Simulation summary

## monoclinic YAl2InN4 [C2/m]
SevenNet-0 (machine-learned potential) results
atomic volume: 11.3 Å^3/atom

## tetragonal AgIn4AlTe8 [P-42m], at 600 K
r²SCAN+rVV10 results
lattice thermal conductivity along the a axis within a single 100 nm grain: 0.76 W/(m K)
lattice thermal conductivity along the b axis within a single 100 nm grain: 0.76 W/(m K)
lattice thermal conductivity along the c axis within a single 100 nm grain: 0.39 W/(m K)

## monoclinic C6H16I4N2Pb [P2_1/c]
HSE06 results
calculated lowest direct bandgap: 2.90 eV
calculated SOC-corrected band gap: 2.00 eV
calculated minimum direct band gap with spin-orbit coupling: 2.00 eV

## tetragonal CaAg2Se2 [I4/mmm]
PET-OMat-S (machine-learned potential) results
remark: without LO-TO splitting
highest Γ-point phonon frequency: 162 cm^-1

## Mg2Ag2Ga [C2/m]
r2SCAN results
elastic stiffness constant C46: -3.1 GPa

## rhombohedral PbSnTe2 [R3m], hole transport
HSE06 + spin-orbit coupling results
maximum power factor divided by relaxation time at 300 K: 9.3 ×10¹⁰ W/(m K² s)
maximum power factor divided by relaxation time at 900 K: 41 ×10¹⁰ W/(m K² s)

## orthorhombic Bi2O3 (bismuth sesquioxide) [Fdd2]
r2SCAN results
atomic volume: 17.7 Å^3/atom
expt.: Bi2O3 (P-421c): volume 16.91 Å³/atom (diffraction)

## brownmillerite Ca2Co2O5 [Pbcm]
r²SCAN+U results
(ρλ)_max (worst transport axis): 93.2 ×10⁻¹⁶ Ω m²
transport spin polarization Pt: -100 %

## tetragonal SrMnSbF [P4/nmm]
r2SCAN results
constant-volume specific heat capacity at 298 K: 0.334 J g⁻¹ K⁻¹

## orthorhombic zinc monoarsenide, -0.8% uniaxial strain along [010]
PET-MAD-S 1.6 (machine-learned potential) results
atomic volume: 19.3 Å^3/atom
expt.: unstrained ZnAs (Pbca): volume 19.49 Å³/atom (300 K, diffraction)

## NiAs-type niobium(II) sulfide, +3% biaxial strain in the (10-10) plane
HISS results
minimum optical phonon frequency ω_min at the Γ point (imaginary modes negative): 133.8 cm^-1

## sulphohalite (Na6(SO4)2ClF), at 300 K
r2SCAN results
isochoric volumetric heat capacity: 2.22 MJ/(m³ K)

## monoclinic La2IrSn2 [C2/m]
r2SCAN results
absorptive part ε2 of the interband dielectric function averaged from 800 to 2500 nm: 29

## gamma-calcium orthosilicate [Pnma]
r²SCAN + spin-orbit coupling results
SOC-induced valence-band spin splitting: 0.00 meV
valence-band spin-splitting coefficient α: 0.00 eV Å
conduction-electron spin splitting: 0.00 meV
conduction-band spin-splitting coefficient α: 0.00 eV Å

## tetragonal Hf3GeO8 [I-42m], O-site N (N_O), site 8i at 0.21 0.21 0.41
r²SCAN with HSE06 band edges results
number of unpaired electrons in the +3 charge state: 0.00
number of unpaired electrons in the +2 charge state: 1
number of unpaired electrons in the +1 charge state: 0.00
number of unpaired electrons in the 0 charge state: 1
number of unpaired electrons in the -1 charge state: 0.00

## Pm-3m MgAu(110) on Cmc21 Si2N2O(010)
r²SCAN+rVV10 results
remark: this method failed a lab check: work of separation
work per unit area to separate the interface into two free surfaces: 1.79 J/m2

## fcc Al(110)/perovskite PrScO3(100)
r²SCAN+rVV10 results
minimum interfacial distance: 1.78 Å
interface dipole: 1.09 eV

## trigonal Gd2SiCl2 [P-3m1]
r²SCAN+rVV10 results
monolayer strain on release from the crystal: -0.4 %
center-to-center distance between adjacent layers in the bulk: 9.15 Å
shortest interlayer contact: 3.65 Å

## hexagonal NbMn2 [P6_3/mmc]
B3LYP results
atomic volume: 16.4 Å^3/atom

## I41/amd CaCrO4(100) on P42/mnm MgF2(100)
r²SCAN+rVV10 with HSE06 band edges results
VBM of CaCrO4 relative to MgF2: 2.22 eV
CBM of CaCrO4 relative to MgF2: -3.85 eV

## tetragonal TaRu2Cu [I-4m2]
r2SCAN results
remark: doubtful
ρ(300 K): 91.3 μΩ cm

## orthorhombic Al6PAs5 [C222], +0.75% biaxial strain in the (001) plane
r2SCAN results
atomic volume: 22.6 Å^3/atom

## monoclinic GaTaO4 (gallium orthotantalate) [C2/m]
r2SCAN results
one-dimensional rms displacement of Ga atoms at 0 K: 0.036 Å
one-dimensional rms displacement of Ta atoms at 0 K: 0.026 Å
one-dimensional rms displacement of O atoms at 0 K: 0.055 Å

## Ba5P9 [Fdd2]
r²SCAN+rVV10 results
elastic stiffness constant C11: 86.1 GPa
elastic stiffness constant C12: 28.3 GPa
elastic stiffness constant C13: 31.5 GPa
elastic stiffness constant C22: 69.8 GPa
elastic stiffness constant C23: 24.3 GPa
elastic stiffness constant C33: 71.0 GPa